Bi$_{2}$FeAlO$_{6}$ [#146] was studied in r²SCAN+U and HSE06, where its static dielectric constant ε$_{0}$ equals 45.4. M'-type LuTaO$_{4}$ was studied in r2SCAN meta-GGA, where its static dielectric constant ε$_{0}$ equals 18.0. When it is measured, the static permittivity is 16.2 (M'-type fergusonite, P2/a, ceramic, 300 K, infrared reflectivity fit).